First-principles data

Task: estimate the r²SCAN+rVV10 result for Ac3Te8Tl4Y (R-3m).
Answer: average volume per atom 38.4 Å^3/atom

Q: What does r²SCAN + spin-orbit coupling give for holes in Bi2S6O21 (P-1) (remark: The holes are so heavy that they may hop rather than move in bands, which the calculation assumes)?
A: The 300 K Seebeck coefficient when doped to 1e+18 carriers per cubic centimeter is 721 uV/K, the 300 K Seebeck coefficient when doped to 1e+19 carriers per cubic centimeter is 522 uV/K, the 300 K Seebeck coefficient when doped to 1e+20 carriers per cubic centimeter is 324 uV/K and the 300 K Seebeck coefficient when doped to 1e+21 carriers per cubic centimeter is 134 uV/K.

Q: What does r2SCAN give for LaSc2Y2 (P4/mbm)?
A: The zz component of the Sc electric-field-gradient tensor in its principal axis system is -2.34 ×10²¹ V/m², the asymmetry parameter of the electric field gradient at Sc is 0.87, the unsigned quadrupole coupling constant (QCC) of Sc is 12.4 MHz and the highest-frequency Sc NQR line is 2.45 MHz.

Task: estimate the r2SCAN result for Co3Ir2 (R-3m).
Answer: resistivity–mean free path product along the worst axis 10.1 ×10⁻¹⁶ Ω m² and transport spin polarisation 24 %

Q: What does r2SCAN give for the (11-20) surface plane of Bi2CdK4 (R-3m) (12.2 Å thick)?
A: The surface ionization potential is 3.08 eV.

Q: What does r²SCAN+U give for F6NaRb2V (R-3m)?
A: The Pugh ratio (K/G) is 1.76, the longitudinal wave velocity is 4.61 km s⁻¹, the transverse elastic wave velocity vt is 2.62 km s⁻¹, the average acoustic velocity is 2.92 km s⁻¹, the θ_Debye is 352 K and the minimum lattice thermal conductivity is 0.90 W/m-K.

Task: estimate the r²SCAN + spin-orbit coupling result for ZnIn2TeSe3 (P1).
Answer: intrinsic σ/τ along the most conductive axis at 600 K 4.5e-05 ×10¹⁸ per Ω m s, intrinsic σ/τ along the most conductive axis at 900 K 0.0039 ×10¹⁸ per Ω m s, second-highest principal conductivity over scattering time at 600 K without doping 2.6e-05 ×10¹⁸ per Ω m s, second-highest principal conductivity over scattering time at 900 K without doping 0.0024 ×10¹⁸ per Ω m s, smallest principal value of intrinsic σ/τ at 600 K 2.3e-05 ×10¹⁸ per Ω m s and smallest principal value of intrinsic σ/τ at 900 K 0.0021 ×10¹⁸ per Ω m s

Q: What does r²SCAN+rVV10 give for RbBePuSe3 (P21/m)?
A: The Js is 0.33 T.

Q: What does PBEsol give for AgScSO5 (C2/c)?
A: The lowest optical phonon frequency at Γ (imaginary shown as negative) is -61.74 1/cm, the mean clamped-ion dielectric constant is 3.749 and the zero-frequency electronic refractive index (directional average) is 1.936.

Q: What does HSE06 give for AlHg4InSi2Sr2 (C2)?
A: The enthalpy of formation is -0.28 eV atom⁻¹.

Q: What does HSE06 give for CaCdMo2O8 (I-4) (remark: doubtful)?
A: The mh* (harmonic average over directions) is 2.167 mₑ.

Task: estimate the r2SCAN result for FePt4 (R-3m).
Answer: magnitude of the Fe spin magnetic moment with spin-orbit coupling 3.26 μ_B and total spin magnetic moment with spin-orbit coupling 3.89 μB per formula unit

Q: What does PET-OMAD-S (machine-learned potential) give for BaVPO6 (P312)?
A: The incompressibility is 118 GPa.

Task: estimate the r2SCAN result for RuY5 (C2/m).
Answer: P(EF) -3 %

Q: What does r²SCAN and r²SCAN+rVV10 give for GeTe6Ti (C2/m)?
A: The static εr is 43.6.

Q: What does r2SCAN give for a neutral vacancy on the palladium sublattice (V_Pd) in CdLaPd (P-62m) (Pd-rich regime)?
A: The E_f is 1.60 eV.

Q: What does r²SCAN+rVV10 give for CsGeS5Ta (P-1)?
A: The elastic stiffness constant C44 is 19.5 GPa, the elastic stiffness constant C55 is 16.8 GPa, the elastic stiffness constant C66 is 6.7 GPa, the elastic stiffness constant C14 is -4.3 GPa, the elastic stiffness constant C15 is 5.2 GPa and the elastic stiffness constant C16 is 0.4 GPa.

Task: estimate the HSE06 result for the (10-10) surface of Rb2ZrF6 (P-3m1) (ending in RbF over 2 F, from the bulk band edges).
Answer: surface ionization potential 9.00 eV

Experiment gives AlTi3 (P63/mmc) a bulk modulus of 113 GPa.
Q: What does r2SCAN give for AlTi3 (I4/mmm)?
A: The incompressibility is 111 GPa.

Q: What does PBEsol give for C2LaRu (Cmcm)?
A: The density of electronic states g(E) within roughly 0.2 eV on either side of the Fermi level is 0.568 states/eV per atom.

Q: What does r2SCAN give for Al2Ga2La (I4/mmm)?
A: The modulus of elasticity in shear is 36.9 GPa, the Young's modulus (Y) is 95.6 GPa, the transverse contraction ratio is 0.30, the volumetric mass density is 5.44 g/cm³, the bulk modulus is 78.0 GPa and the universal anisotropic index is 0.27.

Task: estimate the r2SCAN result for AlPb on amorphous SiO2 (remark: a learned potential made the glass).
Answer: gate electrode EWF 3.830 eV, electrode work function (WF) after interface cleavage 3.832 eV and unrelaxed work of adhesion 0.175 J/m2

Task: estimate the r²SCAN + spin-orbit coupling result for Bi2Te3 (P-3m1) (remark: The undoped crystal's own electrons and holes change the coefficient by 10 μV/K or more up to 10¹⁹ per cm³ at 300 K, up to 10²⁰ at 600 K and up to 10²⁰ at 900 K, and the second set's often at heavier doping and lower temperature too. Those values, of which some even have their sign reversed, hang on the gap, and on giving electrons and holes the same relaxation time. r2SCAN usually makes a gap too narrow. HSE06 gives these bands a gap of 0.11 eV).
Answer: intrinsic conductivity per unit relaxation time (σ/τ) at T = 300 K 0.43 ×10¹⁸ per Ω m s, intrinsic conductivity per unit relaxation time (σ/τ) at T = 600 K 2.5 ×10¹⁸ per Ω m s and intrinsic conductivity per unit relaxation time (σ/τ) at T = 900 K 5.2 ×10¹⁸ per Ω m s

Task: estimate the r2SCAN result for TiMnCu4Al2 (P4/mmm).
Answer: L* 74, redness (a*) 2, CIELAB b* -2 and metric chroma C*ab 3

Q: What does PBEsol + spin-orbit coupling give for Th2Pd (I4/mcm)?
A: The Drude plasma energy is 3.3 eV, the Fermi-surface rms of the electron group velocity is 0.30 ×10⁶ m/s, the total DOS at the Fermi level (both spins) is 1.16 per eV per atom, the EPC constant λ is 0.66, the electron-phonon coupling parameter for transport is 0.64 and the median phonon energy weighted by α_tr²F(ω)/ω is 8.6 meV.

Q: What does r2SCAN give for CaGaAlSe2S2 (P21) (+1.6% biaxial strain in the (010) plane)?
A: The relative change in the (010) interplanar spacing is -0.697 %.

Q: What does r²SCAN+D3(BJ) give for Au2BrCs3 (P4/mmm) (remark: doubtful: it includes the strain energy of another functional's geometry)?
A: The enthalpy of formation is -0.93 eV atom⁻¹.

Task: estimate the r²SCAN+rVV10 result for AlMgSbTe (Pmn21).
Answer: net magnetization 0.00 μ_B/atom

Q: What does r²SCAN+rVV10 give for TiAl3(001)/YNiBi(110) (remark: this method failed a lab check: work of separation)?
A: The work of separation per unit area is 2.33 J/m2.

Task: estimate the r²SCAN+rVV10 result for GeS (Imm2).
Answer: hole DOS mass mdh 1.4 mₑ, hole effective density of states (Nv) at 300 K 4.3e+19 cm^-3 and ΔE(VB1–VB2) 1.39 eV

Task: estimate the r2SCAN result for B2CsHO9P2 (P21/c).
Answer: electron density-of-states effective mass 0.53 mₑ, CB effective density of states at 300 K 9.7e+18 cm^-3, splitting between the lowest and second-lowest conduction bands 0.80 eV, hole effective mass 30 mₑ, hole DOS mass mdh 23 mₑ and hole effective density of states (Nv) at 300 K 2.7e+21 cm^-3

Task: estimate the r2SCAN result for Al2SnZr5 (I4/mcm) (remark: metallic, and in good metals electrons carry most of the heat).
Answer: Pugh ratio (K/G) 1.82, longitudinal wave velocity 5.46 km s⁻¹, transverse elastic wave velocity vt 3.07 km s⁻¹, average acoustic velocity 3.42 km s⁻¹, θ_Debye 366 K and minimum lattice thermal conductivity 0.84 W/m-K